DFT results

| Crystal | Space group | System | Functional | Remark | Result | expt. |
|---|---|---|---|---|---|---|
| tetragonal Li$_{2}$OsO$_{4}$ | P$\bar{4}$2$_{1}$m | - | r²SCAN | - | magnetization M 0.00 μ_B/atom | - |
| B2 LiMg | - | - | PBEsol | - | average DOS within approximately ±0.2 eV of the Fermi level 0.414 states/eV per atom; mean Fermi velocity ⟨v$_{F}$⟩ 9.164 10⁵ m/s; isotropic shear modulus μ (Hill approximation) 17.40 GPa; Young's modulus (Voigt–Reuss–Hill average) 42.83 GPa; elastic stiffness c11 36.98 GPa; elastic stiffness c12 21.28 GPa | - |
| Fe2O3 | P21/m | - | r2SCAN+U | - | ρ$_{calc}$ 4.51 g/cm^3; decomposition energy (negative if stable) 68 meV atom⁻¹ | Fe2O3 (haematite, R-3c): density 5.3 g/cm³ (specific gravity) |
| CsAgCl2 | Cmcm | - | r²SCAN | - | incompressibility 22 GPa | - |
| SnGeSi4 | I-4m2 | +4.5% biaxial strain in the (001) plane | GFN1-xTB (tight binding) | - | V/N 24.6 Å³ per atom | - |
| Mo2CAl | P-6m2 | - | PBEsol | - | enthalpy of formation -0.12 eV atom⁻¹ | - |
| hexagonal diamond silicon | P6$_{3}$/mmc | +3% biaxial strain in the (0001) plane, other dimensions held | HSE06@PBE | - | calculated bandgap 0.97 eV | unstrained Si (4-layer polytype, P63/mmc): band gap 1.2 eV (optical transmission) |
| hexagonal V$_{6}$Ge$_{2}$Si | P$\bar{6}$2m | - | r²SCAN | - | ρ$_{calc}$ 6.31 g/cm^3; cohesive energy per atom 4.89 eV atom⁻¹; total density of states (TDOS) at E$_{F}$ 0.68 per eV per atom | - |
| gallium nitride | - | (001) film, about 8 Å thick, with Al for the outermost Ga | RPBE | - | electron affinity χ 2.41 eV | - |
| orthorhombic Eu$_{2}$CoSi$_{3}$ | Fmmm | - | PBE | - | V/N 20.3 Å³ per atom | - |
| cubic SrRhSi | P2$_{1}$3 | - | r²SCAN | - | enthalpy of formation -0.78 eV atom⁻¹ | - |
| tetragonal Sc$_{2}$FeZn | P4/mmm | - | r²SCAN | - | V/N 17.7 Å³ per atom | - |
| LiUHf2N4 | I4/mmm | - | r²SCAN | - | V/N 12.0 Å³ per atom | - |
| tetragonal BeInGaSe$_{4}$ | I$\bar{4}$ | - | r²SCAN | - | ρ$_{calc}$ 5.02 g/cm^3; decomposition energy (negative if stable) 2 meV atom⁻¹; cohesive energy per atom 3.51 eV atom⁻¹ | - |
| monoclinic Mg$_{3}$Hf$_{2}$Nb$_{2}$S$_{8}$ | Cm | - | HSE06 | - | calculated minimum direct band gap 1.06 eV | - |
| trigonal Ba$_{2}$AcN$_{2}$Cl | P$\bar{3}$m1 | - | r2SCAN+rVV10 | without LO-TO splitting | highest Γ-point phonon frequency 438 cm⁻¹ | - |
| AuCu3-type ScGa$_{3}$ | - | -0.75% biaxial strain in the (111) plane | PBE | - | average DOS within approximately ±0.2 eV of the Fermi level 0.438 states/eV per atom; E$_{strain}$ 1.000 meV atom⁻¹; mean biaxial stress (tension positive) -1.064 GPa | - |
| B2 MgAu | - | - | PBEsol with the coupling to phonons | - | Sommerfeld coefficient 1.79 mJ/(mol K²) | - |
| rhombohedral KMg$_{2}$Zn$_{2}$P$_{3}$ | R$\bar{3}$m | - | DD-r2SCANH with spin-orbit coupling | - | calculated bandgap 1.13 eV | - |
| orthorhombic Zn$_{2}$NBr | Pna2$_{1}$ | - | r2SCAN+rVV10 | - | lowest principal piezoelectric d coefficient (E ∥ polar axis) -3.6 pC/N; largest shear piezoelectric strain constant 12.5 pC/N; max. thickness-shear k² 1.9 % | - |
| gallium trichloride | - | sheet | PBE | - | mean NN distance 2.402 angstrom; vertical height h between the lowest and highest atoms 2.755 angstrom; cell parameter a 6.145 angstrom; Ga-site bond length averaged over the 6 nearest neighbours 2.402 angstrom | - |
| NaCuHfSe3 | Cmcm | - | r2SCAN+rVV10 | - | wavenumber of the lowest optical phonon at the Γ point 42 cm⁻¹; ω$_{max}$(Γ) with LO–TO splitting 233 cm⁻¹; average polar-mode frequency ⟨ω⟩ 63 cm⁻¹ | - |
| cubic CuZn | Fd$\bar{3}$m | - | r2SCAN+rVV10 | - | V/N 12.4 Å³ per atom | CuZn (Pm-3m): volume 12.77 Å³/atom (diffraction) |
| hexagonal sodium tetrafluoroborate | P6$_{2}$22 | - | r2SCAN, of the electrons alone, at long wavelengths | - | linear birefringence 0.014; real part of the refractive index 1.281 | NaBF4 (ferruccite): refractive index 1.3012 (at 589 nm, orthorhombic) |
| tetragonal TiSi$_{2}$C$_{3}$ | I$\bar{4}$m2 | - | HSEsol | - | calculated lowest direct bandgap 1.640 eV | - |
| monoclinic tin monosulfide | C2/m | - | derived from a calculation of effective masses (r2SCAN on HSE06+D3's structure, without spin-orbit coupling) | - | avg. in-plane m$_{h}$* from r2SCAN 0.21 m₀ | - |
| cubic LiY$_{2}$Os | Fm$\bar{3}$m | - | r2SCAN+rVV10 | - | magnetization M 0.00 μ_B/atom | - |
| L12 PdCu$_{3}$ | Pm$\bar{3}$m | +0.8% biaxial strain in the (001) plane | PBEsol | - | calculated bandgap 0.00 eV | unstrained PdCu3 (Fm-3m): band gap 0 eV (a metal, no gap) |
| Ge:Ga ([Ga] = 10^19.84 cm⁻³) grown at 880 °C | - | - | HSE (25% exact exchange in Si, 33% in Ge) defect energies with mass action | an upper limit | log10 of the compensating charge density in cm⁻³ 12 | - |
| tetragonal NaRu$_{4}$P$_{4}$ | P4/mmm | - | r2SCAN+rVV10 | - | enthalpy of formation -0.60 eV atom⁻¹ | - |
| hexagonal Laves phase Mg$_{2}$Ir$_{3}$Si | - | - | r²SCAN | - | V/N 15.3 Å³ per atom | - |
| monoclinic Cu$_{5}$Ge$_{2}$S$_{7}$ | C2 | - | PBE | - | V/N 18.6 Å³ per atom | - |